Simulation summary

GLLB-SC run on GaAl2N3 in P3m1 finished: calculated direct gap E_g,dir = 4.826 eV; vs expt.: GaAl2N3 (alloy, P63mc): band gap 4.87 eV (film, optical transmittance and reflectance)
r²SCAN run on Ge3SiO8 in Cmmm (remark: doubtful: two programs disagree under PBEsol) finished: calculated direct gap E_g,dir = 3.107 eV
PBEsol+D3 run on Rb4SSe in R-3m, (11-20) surface, 5.5 Å film finished: calculated direct gap E_g,dir = 1.337 eV
HSE06+D3 run on AsOF in Cc, ε_biax = +3% in the (100) plane, all other strains zero finished: calculated direct gap E_g,dir = 5.641 eV, m_h* (harmonic average over directions) = 1.649 m0
HSE06 run on SnCdS2 in Pm, keeping the SnGeS2 lattice finished: calculated direct gap E_g,dir = 1.282 eV
DD-r2SCANH run on coesite (SiO2), biaxially strained by +2.4% in the (100) plane finished: calculated direct gap E_g,dir = 10.07 eV; vs expt.: unstrained SiO2 (P42/mnm): optical gap 8.75 eV (single crystal, 290 K, optical absorption threshold)
HSE06 run on Sr5Bi2OTe in P4/mmm, at 4.5 GPa finished: calculated direct gap E_g,dir = 1.225 eV
DSH run on CFN in P4/nmm finished: calculated direct gap E_g,dir = 11.07 eV
TASK run on MgCN2 in P6_3/mmc, -3.6% uniaxial strain parallel to [1-100] finished: calculated direct gap E_g,dir = 5.435 eV
r2SCAN+D3(BJ) run on C10H4Br2N4S4 in P2_1/c, at 1 gigapascals finished: calculated direct gap E_g,dir = 1.388 eV
HISS run on C3H3BrN2O3 in P2_1/m finished: calculated direct gap E_g,dir = 4.694 eV
r²SCAN run on MgHg3SeSTe2 in Pm (remark: doubtful: the gap is so narrow that the bands may be crossed or inverted) finished: calculated direct gap E_g,dir = 0.082 eV
GW (G0W0 from r2SCAN) run on MgZn3Se3Te in P3m1 finished: calculated direct gap E_g,dir = 1.868 eV
B3PW91 run on Rb2K2CdBi2 in R-3m finished: calculated direct gap E_g,dir = 1.386 eV
r2SCAN+rVV10 run on Zr3TiO8 in P-43m, at 5 gigapascals finished: calculated direct gap E_g,dir = 3.947 eV
GW (G0W0 from PBEsol) run on zinc-blende CdSe finished: calculated direct gap E_g,dir = 1.255 eV; vs expt.: band gap 1.7 eV (sphalerite, 300 K, direct)
GLLB-SC run on Bi2O2Se in I4/mmm, biaxially strained by +2% in the (100) plane finished: calculated direct gap E_g,dir = 2.140 eV
r2SCANh run on Hg4ZnSeTe4 in I-4m2 finished: calculated direct gap E_g,dir = 0.272 eV
r²SCAN run on FePSe in P2_1/c finished: calculated direct gap E_g,dir = 0.658 eV
revM06 run on CaAu2Se2 in P-3m1 finished: calculated direct gap E_g,dir = 0.577 eV
PBEsol run on LuTiSbO6 in P312, keeping the LuHfSbO6 lattice finished: calculated direct gap E_g,dir = 2.434 eV
MS2 run on NbRhPb in F-43m finished: calculated direct gap E_g,dir = 1.223 eV
HSE06 run on BaSn2O3(110) surface in C2/c, 10.0 Å thick finished: calculated direct gap E_g,dir = 1.880 eV
HSE06 run on Ga3PAsSb in P3m1 finished: calculated direct gap E_g,dir = 0.321 eV
HSE06 run on HfS2 in R-3m finished: calculated direct gap E_g,dir = 2.866 eV
rev-vdW-DF2 run on Ga3PAs2 in Pmm2 finished: calculated direct gap E_g,dir = 0.732 eV
DD-r2SCANH run on C24H12B2N4S4 in P-1, at 1 gigapascals (remark: doubtful: the k-mesh, or the interpolation on it, may be too coarse) finished: calculated direct gap E_g,dir = 1.413 eV
PBE0 run on NiAs-type MgSe finished: calculated direct gap E_g,dir = 4.095 eV; vs expt.: MgSe (zincblende, F-43m): band gap 4.0 eV
PBEsol run on NaCa4B3N6 in Im-3m finished: calculated direct gap E_g,dir = 2.768 eV
HSE06@PBE run on GeSi7 in Cm, biaxially strained by -0.8% in the (010) plane finished: calculated direct gap E_g,dir = 1.478 eV
HSE06 run on BaSiSb2O8 in C2/m finished: calculated direct gap E_g,dir = 3.981 eV
HSE06 run on BiAlO3 in P2_1/m finished: calculated direct gap E_g,dir = 3.968 eV, Hill shear modulus = 44.17 GPa, aggregate Young's modulus Y (VRH) = 110.1 GPa, VRH Poisson's ratio = 0.246, polycrystalline P-wave velocity = 4.282 km/s, polycrystalline transverse sound velocity = 2.484 km/s